Computed values

crystal & space group & case & functional & result & lab value \\
\hline
NiCr2O4 & Fd-3m & - & DFT-HSE06 & unit-cell parameter a 8.312 Å & a = 8.32 Å (H1_1 (spinel type), diffraction) \\
TaNbN2 & Imm2 & +2.4% biaxial strain in the (001) plane & DFT-r2SCAN & unit-cell parameter a 3.017 Å; b-axis length 5.905 Å; c lattice constant 5.041 Å; density 11.16 g/cm³; nearest-neighbor distance averaged over all atoms 2.236 Å; minimum first-shell distance around N 2.235 Å & - \\
Cu1 Hf1 Sc1 & No. 129 & - & DFT-r2SCAN & unit-cell parameter a 3.164 Å; c lattice constant 11.48 Å; density 8.294 g/cm³; nearest-neighbor distance averaged over all atoms 2.813 Å; smallest interatomic separation 2.809 Å & - \\
YV2Pd9 & P4/mmm & - & DFT-r2SCAN & unit-cell parameter a 3.944 Å; c lattice constant 11.89 Å & - \\
Cl1 O3 Pb1 V1 & No. 62 & - & r²SCAN+D3 & unit-cell parameter a 10.058 Å; b-axis length 5.251 Å; c lattice constant 7.136 Å & a = 10.058, b = 5.289, c = 7.187 Å (single crystal, 298 K, single-crystal X-ray diffraction, on the paper's own axes) \\
La2 N2 Zn1 & No. 139 & substitutional Al impurity at the Zn site (AlZn), 1 out of 5 & DFT-r2SCAN & unit-cell parameter a 3.780 Å; c lattice constant 12.66 Å; average distance from the dopant site to its 2 nearest neighbors 2.034 Å; lattice volume change on a per-atom basis 0.003 % & - \\
CdI2-type germanium diiodide & - & - & r²SCAN+rVV10 & unit-cell parameter a 4.224 Å; c lattice constant 6.893 Å; density 5.091 g/cm³; nearest-neighbor distance averaged over all atoms 3.000 Å; minimum first-shell distance around Ge 3.000 Å; distance from germanium to the furthest atom in its first coordination sphere 3.000 Å & a = 4.249 Å (CdI2 type) \\
strontium orthostannate & No. 64 & - & DFT-PBEsol & unit-cell parameter a 5.715 Å; b-axis length 12.44 Å; c lattice constant 5.843 Å; density 5.724 g/cm³; nearest-neighbor distance averaged over all atoms 2.155 Å & - \\
TaMn3Ni12 & P4/mmm & Fe substituting for Ni (site 3 of 5), 8.33% Fe & DFT-PBEsol & unit-cell parameter a 3.541 Å; c lattice constant 14.15 Å; average distance from the dopant site to its 12 nearest neighbors 2.497 Å; lattice volume change on a per-atom basis 0.042 % & - \\
PbSiO3 & P2/c & - & HSE06+D3 & unit-cell parameter a 11.135 Å; b-axis length 6.986 Å; c lattice constant 12.880 Å; angle β between lattice vectors a and c 119.63 ° & a = 11.195, b = 7.037 Å (single crystal, single-crystal X-ray diffraction, on the paper's own axes) \\
Al3 Zn3 Zr2 & No. 47 & biaxially strained by -1.5% in the (100) plane & DFT-r2SCAN & unit-cell parameter a 4.086 Å; b-axis length 4.016 Å; c lattice constant 7.924 Å; density 5.869 g/cm³; nearest-neighbor distance averaged over all atoms 2.817 Å; minimum first-shell distance around Zn 2.811 Å & - \\
Co1 Cu2 Ni1 & No. 156 & substitutional Pd impurity at the Co site (PdCo), 25% Pd substitution & DFT-PBEsol & unit-cell parameter a 2.501 Å; c lattice constant 8.241 Å; average distance from the dopant site to its 12 nearest neighbors 2.521 Å; lattice volume change on a per-atom basis 2.860 % & - \\
Co3 Fe4 Pd1 & No. 139 & - & DFT-PBEsol & unit-cell parameter a 3.834 Å; c lattice constant 12.59 Å; density 9.090 g/cm³; nearest-neighbor distance averaged over all atoms 2.441 Å & - \\
Au1 Ca1 Ga1 In1 & No. 12 & under an applied pressure of 3 GPa & DFT-r2SCAN & unit-cell parameter a 10.39 Å; b-axis length 4.479 Å; c lattice constant 7.132 Å; density 8.438 g/cm³; nearest-neighbor distance averaged over all atoms 2.777 Å; minimum first-shell distance around Ga 2.634 Å & - \\
Co1 V3 & No. 223 & substitutional Nb impurity at the Co site (Nb$_{Co}$), 1 out of 8 & DFT-r2SCAN & unit-cell parameter a 4.653 Å; average distance from the dopant site to its 12 nearest neighbors 2.668 Å; lattice volume change on a per-atom basis 2.470 % & - \\
ordered Si$_{0.5}$Sn$_{0.5}$ & No. 8 & - & DFT-r2SCAN & unit-cell parameter a 14.04 Å; b-axis length 4.211 Å; c lattice constant 6.021 Å; density 4.533 g/cm³; nearest-neighbor distance averaged over all atoms 2.493 Å; β angle of the conventional unit cell 115.0 ° & - \\
orthorhombic tungstic oxide & No. 60 & under an applied pressure of 9 GPa & DFT-HSE06 & unit-cell parameter a 7.161 Å; b-axis length 7.477 Å; c lattice constant 7.249 Å; density 7.935 g/cm³; volume strain ε$_V$ -12.13 % & WO3 (rhombic, Pbcn) at ambient pressure: density = 7.16 g/cm³ \\
B1 Ga1 N1 P1 & No. 26 & - & DFT-r2SCAN & unit-cell parameter a 3.232 Å; b-axis length 5.681 Å; c lattice constant 5.151 Å; density 4.408 g/cm³; nearest-neighbor distance averaged over all atoms 1.798 Å; minimum first-shell distance around B 1.600 Å & - \\
Al2 Fe3 Si4 & No. 63 & - & DFT (LDA) & unit-cell parameter a 3.599 Å; b-axis length 12.006 Å; c lattice constant 9.899 Å & a = 3.669, b = 12.385, c = 10.147 Å (293 K, diffraction, on the paper's own axes) \\
Al5 Co4 Rh1 & No. 123 & - & DFT-r2SCAN & unit-cell parameter a 2.861 Å; c lattice constant 14.26 Å; density 6.737 g/cm³; nearest-neighbor distance averaged over all atoms 2.465 Å; smallest interatomic separation 2.453 Å & - \\
Cd2 Mg1 O7 Zn4 & No. 8 & biaxially strained by +1% in the (001) plane & DFT-HSE06 & unit-cell parameter a 10.43 Å; b-axis length 3.118 Å; c lattice constant 9.323 Å; density 6.853 g/cm³; nearest-neighbor distance averaged over all atoms 2.125 Å; minimum first-shell distance around O 2.083 Å & - \\
Ge1 S3 Sc6 Se2 & No. 12 & - & DFT-r2SCAN & unit-cell parameter a 6.550 Å; b-axis length 11.35 Å; c lattice constant 6.554 Å & - \\
zinc-blende CdSe & F-43m & - & rev-vdW-DF2 & unit-cell parameter a 6.145 Å & a = 6.05 Å (sphalerite, 298 K) \\
wurtz-kesterite Ag$_2$ZnSiS$_4$ & - & +3% [010] uniaxial strain & DFT-HSE06 & unit-cell parameter a 6.399 Å; b-axis length 6.798 Å; c lattice constant 10.09 Å; density 4.259 g/cm³; nearest-neighbor distance averaged over all atoms 2.267 Å; minimum first-shell distance around Si 2.130 Å & unstrained Ag2ZnSiS4 (monoclinic, Pc): density = 4.366 g/cm³ (calculated from X-ray cell) \\
Zn2SiO4 & P-3m1 & N substituting for O (4-fold site), 12.5% N & DFT-r2SCAN & unit-cell parameter a 5.939 Å; c lattice constant 4.896 Å; avg. dopant–NN distance 1.697 Å; lattice volume change on a per-atom basis 0.090 % & - \\
Ge6 Mo3 Si2 Ta1 & No. 6 & - & DFT-r2SCAN & unit-cell parameter a 6.331 Å; b-axis length 3.421 Å; c lattice constant 8.622 Å & - \\
Ba1 Ge1 S4 Sr1 & No. 11 & -0.8% [100] uniaxial strain & DFT-HSE06 & unit-cell parameter a 6.758 Å; b-axis length 6.800 Å; c lattice constant 8.581 Å; density 3.775 g/cm³; nearest-neighbor distance averaged over all atoms 2.453 Å; minimum first-shell distance around S 2.193 Å & - \\